## Pb3MgS4 (Pmm2)
PBEsol results
ΔE_f: -0.71 eV atom⁻¹

## Zr2SiP3 (P-4m2)
PBEsol results
average DOS within approximately ±0.2 eV of the Fermi level: 0.263 states/eV per atom
isotropically averaged Drude plasma energy: 3.983 eV
free-carrier plasma energy in the ab plane: 4.711 eV
bare c-axis plasma frequency ω_p,c: 1.795 eV
orientation-averaged ρλ product: 20.92 10⁻¹⁶ Ω m²
(ρλ)_ab: 15.30 10⁻¹⁶ Ω m²

## orthorhombic carnegieite NaAlSiO4, Vac_Na, Wyckoff position 4a at (0.02, 0.05, 0), chemical potentials most favourable to the defect
r2SCAN with HSE06 band edges results
remark: further charges may be stable
formation energy with the Fermi level at midgap: 0.65 eV

## Mg4 N12 P6 S1 (I-43m, No. 217), As_S
r2SCAN with HSE06 band edges results
zero-phonon line for electron capture in charge state 0: 3.94 eV
relaxation energy for electron capture in charge state 0: 0.71 eV
average phonon energy ⟨ħω⟩ for electron trapping at a defect of charge 0: 56 meV
lower bound on the Huang–Rhys factor S for electron capture in charge state 0: 12.6
classical electron capture barrier for charge state 0: 3.71 eV
free-to-bound emission peak (radiative electron capture, initial q = 0): 3.24 eV

## InSbS3 (Pnma), Mg on In's site
r2SCAN+rVV10 with HSE06 band edges results
remark: further charges may be stable
(+3/-1) charge transition level above the VBM: 0.59 eV
(+3/-1) charge transition level below the CBM: 1.55 eV

## Y2Ge2O7 (C2/m)
r2SCAN results
energy above the convex hull: 23 meV per atom
E_coh per atom: 6.09 eV atom⁻¹
density ρ: 4.66 g/cm^3

## CuAlO(AsO4) (P21/c)
HSE06 results
largest unsigned sphere-projected magnetic moment among copper sites: 0.78 Bohr magnetons

## Cu5 Mg1 Y4 (P4/mmm, No. 123)
r2SCAN results
interband contribution to ε_2 at 3 eV: 7.2
interband contribution to ε_2 at 5 eV: 6.6

## HfS2 (hafnium(IV) sulfide) (R-3m, No. 166), S_i, at the defect's most favorable μ limit
r2SCAN+rVV10 with HSE06 band edges results
E_f(q = +2, E_F = E_VBM): 0.36 eV
E_f(q = +1, E_F = E_VBM): 1.17 eV
E_f(q = 0, E_F = E_VBM): 1.42 eV
E_f(q = -1, E_F = E_VBM): 3.90 eV
E_f(q = -2, E_F = E_VBM): 4.99 eV

## Hg2 Mg2 Sr1 (I4/mmm, No. 139), +2.4% (100) biaxial strain
HSE06 results
remark: doubtful: the k-mesh, or the interpolation on it, may be too coarse
average DOS within approximately ±0.2 eV of the Fermi level: 0.513 states/eV per atom
elastic strain energy: 6.969 meV per atom
half-trace of the in-plane stress tensor (compression negative): 0.319 GPa

## Hf1 Mn1 Zn11 (C2/m, No. 12)
r2SCAN results
resistivity × MFP, worst axis: 40.1 ×10⁻¹⁶ Ω m²

## ilmenite-type NiMnO3
HSE06 results
optical dielectric constant: 6.46
optical index n: 2.54
birefringence: 0.152
optical reflectivity at photon energies below E_g: 0.190
α_el: 7.30 Å³ per formula unit

## Ca1 Cl1 Mg1 Sb1 (R-3m, No. 166), lattice parameters set to CaMgAsCl values
HSE06+D3 results
lowest q = 0 optical phonon frequency ν_opt (minus sign if imaginary): 68.32 cm-1

## La3Rh9B2As (P-3m1)
r2SCAN results
colour parameter L*: 76
CIELAB a* (+ red, − green): 1
colour coordinate b*: 2
metric chroma C*_ab: 3

## Hf2Bi (C2/m), (001) surface
r2SCAN results
remark: on (001), with the saddle 0.12 eV below the gas
DFT-r2SCAN reaction barrier for NH3 dissociation starting from the free molecule and clean surface: 0.00 eV

## O6 Ta1 Te1 Tl1 (P312, No. 149)
HSE06 results
net magnetic moment μ: 0.00 μ_B/atom

## rutile-type manganous fluoride
PBE+D3 results
remark: D3 may have made this false; without LO-TO splitting
maximum zone-center phonon frequency (no LO-TO splitting): 452 cm-1
measured: highest zone-centre phonon = 476 cm⁻¹ (polarized Raman scattering at room temperature)

## Li3H3I2ClBr3 (Cm)
PBEsol results
average volume per atom: 24.5 Å3/atom

## Pb2 Rb2 S1 Te2 (C2/m, No. 12)
LDA results
orientationally averaged effective hole mass (harmonic average): 0.534 m₀

## Ga2AsP(001) [P-4m2] [zincblende (100)] deposited on ZnGeP2(100) [I-42d], fit 4
r2SCAN+rVV10 results
minimum film–substrate interatomic distance: 2.29 Å

## Hf1 Pt6 Rh1 (P4/mmm, No. 123)
r2SCAN results
unscreened Drude plasma frequency ħω_p: 4.61 eV
lowest unscreened intraband plasma energy over electric-field directions: 4.35 eV
total solar absorptance of an opaque surface: 35 %
visible light transmittance of a 10 nm film: 13 %
bandwidth of hyperbolic dispersion: 0.00 eV
average imaginary part of the interband relative permittivity (800–2500 nm): 52

## ScZrZn6 (Amm2)
r2SCAN results
400–700 nm absorption cross section per volume of a sphere in water in the small-particle limit: 18 μm²/μm³
700–1350 nm absorption cross section per volume of a sphere in water in the small-particle limit: 5.2 μm²/μm³

## SrCuIrO5 (C2/c)
r2SCAN results
remark: has imaginary modes
lowest phonon frequency ω_min (imaginary shown as negative): -50 cm-1

## Ga1 S2 Se3 Y6 (C2/m, No. 12)
r2SCAN results
plasma frequency ω_p: 4.08 eV
rms band velocity at the Fermi level: 6.56 ×10⁵ m/s
interconnect figure of merit ρλ: 19.9 ×10⁻¹⁶ Ω m²
minimum unscreened plasma frequency: 3.57 eV
plasma frequency along the direction where it is highest: 4.35 eV
ρλ along the most favorable axis: 17.5 ×10⁻¹⁶ Ω m²

## RuPd4Zn5 (Pmmm)
r2SCAN results
density of states at the Fermi level: 0.29 per eV per atom

## TaB on diamond(001)
r2SCAN with HSE06 band edges results
remark: this method failed its lab check
E_c − E_F at the interface: 4.51 eV
E_F − E_v at the interface: 0.79 eV

## Ti6VIr5 (Immm)
r2SCAN results
ΔE_f: -0.87 eV atom⁻¹

## Li8TaNb7O24 (R3), interstitial H
r2SCAN with HSE06 band edges results
number of singly occupied orbitals in the +1 charge state: 0.00
number of singly occupied orbitals in the 0 charge state: 1
number of singly occupied orbitals in the -1 charge state: 0.00

## Br6 In2 Tl3 (C2/m, No. 12)
r2SCAN+rVV10 results
reflectance (λ = 450 nm): 20 %
reflectance (λ = 550 nm): 19 %
reflectance (λ = 633 nm): 20 %
reflectance (λ = 650 nm): 20 %

## Tl2SiSe3 (P-1)
r2SCAN+rVV10 results
phonon cutoff frequency: 467 cm-1
highest LO phonon frequency at Γ: 467 cm-1
mean vibrational frequency: 137 cm-1
Debye temp. (from avg. phonon frequency): 262 K
max. phononic bandgap width: 80 cm-1
vibrational zero-point energy: 25.4 meV per atom

## Au2 Ba1 P1 (I-4m2, No. 119)
r2SCAN+rVV10 results
remark: metallic, and in good metals electrons carry most of the heat
B/G: 2.36
speed of sound (longitudinal): 3.51 km/s
transverse acoustic velocity: 1.83 km/s
Debye-averaged speed of sound: 2.05 km/s
Debye temperature T_D: 210 K
minimum lattice thermal conductivity: 0.48 W/m-K

## HP-rubidium triborate
r2SCAN results
conduction-band density-of-states effective mass: 0.57 m₀
300 K effective density of conduction-band states N_C: 1.1e+19 cm^-3
energy separation to the next conduction band: 0.93 eV
effective mass of a hole (m*_h): 4.3 m₀
valence-band density-of-states effective mass: 5.3 m₀
effective valence band density of states (300 K): 3e+20 cm^-3